DFT results

lutetium oxide fluoride (P4/nmm, no. 129) | r2SCAN | cell volume per atom 12.6 Å³ per atom
rutile-type iridium(IV) oxide | r2SCAN | cell volume per atom 10.6 Å³ per atom [experiment: volume = 10.68 Å³/atom (diffraction)]